Simulation summary

Within SevenNet-0 (machine-learned potential), Al2AgCu4 (R3m, #160) is found to have a volume of 13.8 Å³ per atom.
KPrMgCdS4 (P3m1) was studied in r2SCAN, where its volume equals 26.3 Å³ per atom.
Pb4SnS3Se2 (Imm2, #44) was studied in r2SCAN+SOC, where its volume equals 27.6 Å³ per atom.
ordered AlP0.5Sb0.5 (P3m1, #156) was studied in r2SCAN, where its volume equals 24.7 Å³ per atom.
Experiment gives C4H9N3O6 (P1) a volume of 9.49 Å³/atom (293 K, diffraction). Within r2SCAN+rVV10, C4H9N3O6 (P1, #1) is found to have a volume of 9.0 Å³ per atom.
Li5Rh3O8 (R-3m) was studied in r2SCAN, where its volume equals 9.1 Å³ per atom.
TlAgZn2As2Se4S2 (I222) was studied in r2SCAN, where its volume equals 25.0 Å³ per atom.
Cr(HSeO3)(SeO3)·2H2O (Pc, #7) was studied in r2SCAN+U+rVV10, where its volume equals 10.6 Å³ per atom.
As measured, Bi2Se2Te (R-3m) has a volume of 29.43 Å³/atom (diffraction). skippenite (Bi2Se2Te) was studied in rev-vdW-DF2, where its volume equals 30.8 Å³ per atom.
When unstrained Mo3Si (Pm-3n) is measured, the volume is 14.58 Å³/atom (diffraction). Within r2SCAN, A15 Mo3Si (Pm-3n) (-3% uniaxial strain along [001]) is found to have a volume of 14.4 Å³ per atom.
K2CsOBr (P4/mmm, #123) was studied in MACE-MPA-0 (machine-learned potential), where its volume equals 33.1 Å³ per atom.
Sr6Bi3Sb (P2_1/c, #14) was studied in r2SCAN+rVV10, where its volume equals 42.5 Å³ per atom.